Simulation summary

cubic diamond (C), S_C-C_i associate; r2SCAN meta-GGA (remark: the host may rearrange around S_C–C_i(-1)); Eb (> 0 is attractive) for S_C⁰ + C_i⁻¹ -> (S_C–C_i)⁻¹: 5.57 eV
BaPd4F12 (No. 229); r2SCAN meta-GGA; imaginary part of the interband dielectric function at 3 eV: 1.0; imaginary part of the interband dielectric function at 5 eV: 0.80
Sr3Hf2O7 (No. 68); r2SCAN meta-GGA; bulk modulus B: 140 GPa
Ti2SbP (No. 194); HSE06 hybrid DFT; density of states within about 0.2 eV of the Fermi energy: 0.281 states/eV per atom
KNa2Ag3P2 (No. 166); r2SCAN meta-GGA; heat of formation: -0.37 eV atom⁻¹
Na2Ti6O13 (No. 12); HSE06+D3; atomic volume: 11.8 Å³/atom; vs expt.: volume = 12.20 Å³/atom (diffraction)
melt-quenched amorphous Sn19.8In12.6Ga3.6O64; r2SCAN+rVV10 (remark: a learned potential made the glass); density (d): 6.534 g/cm^3; Young's modulus (Y): 116.526 GPa; mean cation coordination number: 5.710; avg. bond length: 2.084 angstrom; formation energy E_f: -1.784 eV atom⁻¹
TlBa2(OH)7 (C2/c); r2SCAN meta-GGA; 46 component of the elastic stiffness tensor in Voigt notation: -5.8 GPa
Sc2GaN3 (P2/m); DFT (PBEsol); bulk modulus K: 210 GPa
CaPd4As3 (P4/mmm); r2SCAN meta-GGA; Ca 3d projected DOS at the Fermi level (states/eV per Ca atom): 0.27; Pd 4d projected DOS at the Fermi level (states/eV per Pd atom): 0.38; As 4s projected DOS at the Fermi level (states/eV per As atom): 0.057; As 4p projected DOS at the Fermi level (states/eV per As atom): 0.44
film of calcium fluoride (110) (Fm-3m) on zinc silicon arsenide (110) (I-42d); r2SCAN+rVV10; ideal work of separation: 0.859 J m⁻²; shortest distance across the interface: 1.70 angstrom; interface dipole potential step ΔV: -2.28 eV
YTiFe4 (F-43m); r2SCAN + spin-orbit coupling; orbital moment per Y atom (M ∥ a): -0.003 Bohr magnetons; orbital moment per Ti atom (M ∥ a): -0.022 Bohr magnetons; orbital moment per Fe atom (M ∥ a): 0.036 Bohr magnetons
CuZrI6 (No. 5); r2SCAN+U+rVV10; Néel point: 13 K; magnetic transition temperature from mean-field theory (MFT): 18 K; paramagnetic Curie–Weiss temperature: -7.1 K; magnon energy bandwidth: 12 meV; maximum magnon velocity v_max: 6.1 km/s; lowest magnon propagation speed: 3.3 km/s
Pt2AlSn (No. 11); r2SCAN meta-GGA; absorption cross section per unit volume of a small sphere in water from 400 to 700 nm: 18 μm²/μm³; absorption cross section per unit volume of a small sphere in water from 700 to 1350 nm: 6.5 μm²/μm³
Sc3Hf4TiN8 (No. 166); r2SCAN meta-GGA; principal component of the electric field gradient at the scandium site: 0.11 ×10²¹ V/m²; scandium electric field gradient (EFG) asymmetry parameter: 0.53; absolute value of eQV_zz/h at the scandium nucleus: 0.592 MHz; highest Sc NQR frequency: 0.123 MHz; principal component of the electric field gradient at the titanium site: 0.40 ×10²¹ V/m²; titanium electric field gradient (EFG) asymmetry parameter: 0.00
Sc2Hf6Zr (C2/m); r2SCAN meta-GGA; imaginary part of the interband dielectric function at 0.5 eV: 74; imaginary part of the interband dielectric function at 0.75 eV: 48; imaginary part of the interband dielectric function at 1 eV: 40; imaginary part of the interband dielectric function at 1.25 eV: 31; imaginary part of the interband dielectric function at 1.5 eV: 26; imaginary part of the interband dielectric function at 2 eV: 19
Na3LuO3 (No. 221); HSE06 hybrid DFT; heat of formation: -2.17 eV atom⁻¹
antiperovskite Mg3SbN, (210) surface plane, a half layer of MgSb termination above Mg2N, from the bulk band edges; HSE06 hybrid DFT; surface ionization potential (IP): 4.63 eV
Li3ScBr6 (No. 5); r2SCAN+rVV10 shifted to the HSE06 gap; refractive index extrapolated to infinite wavelength: 1.89; optical dielectric constant: 3.55; index of refraction n for 589 nm light: 1.93; optical anisotropy Δn in the long-wavelength limit: 0.016; Δn(589 nm): 0.019; Abbe number (νd): 26
HfV6Ge6 (No. 191); r2SCAN meta-GGA; CIE L*: 75; CIELAB a*: 1; CIE 1976 b* coordinate: 3; C* (CIELAB color): 3
Sr2Ni2Ga3 (No. 12); r2SCAN meta-GGA; ρλ along the worst axis: 27.9 ×10⁻¹⁶ Ω m²
film of germanium dioxide (100) (P42/mnm) on strontium zirconate (100) (Pm-3m); r2SCAN+rVV10; ideal work of separation: 1.28 J m⁻²; shortest distance across the interface: 1.78 angstrom; interface dipole potential step ΔV: 2.02 eV
MgTiAl2 (No. 123); r2SCAN meta-GGA; atomic volume: 16.8 Å³/atom
CaAg2MnBr6 (No. 148); r2SCAN+U+rVV10 shifted to the HSE06 gap; no(589 nm): 2.01; c-axis refractive index at 589 nm: 1.99
MgGa2Se4 (No. 82), (100) surface plane; r2SCAN+rVV10; γ_surf: 0.68 J m⁻²
Ba2Pt2Ag (No. 71), (101) surface plane, Ba termination above 2 Pt; r2SCAN meta-GGA; work function φ: 1.85 eV
Fr4K2ICl5 (No. 164), pressure: 2 GPa; SCAN+rVV10; harmonic average of the effective mass of holes over crystal directions: 1.587 m0
Ba2PdAl2 (R-3m); r2SCAN meta-GGA; Pd–Al nearest-neighbor distance: 2.58 angstrom; Ba–Al nearest-neighbor distance: 3.49 angstrom
SnSe2 (No. 2); r2SCAN+rVV10; atomic volume: 26.6 Å³/atom; vs expt.: SnSe2 (P-3m1): volume = 25.73 Å³/atom (diffraction)
CuPt-ordered InGaP2 (R3m); r2SCAN meta-GGA; hole polaron binding energy (Fröhlich model): 11 meV; electron Fröhlich polaron binding energy: 6 meV
SrAl2Ge2O8 (P-3), electrons; r2SCAN + spin-orbit coupling; maximum power factor divided by relaxation time at 300 K: 2.8 ×10¹⁰ W/(m K² s); maximum power factor divided by relaxation time at 600 K: 7.7 ×10¹⁰ W/(m K² s); maximum power factor divided by relaxation time at 900 K: 14 ×10¹⁰ W/(m K² s)
NaCaSb (No. 216); PET-OMat-S (machine-learned potential); atomic volume: 33.7 Å³/atom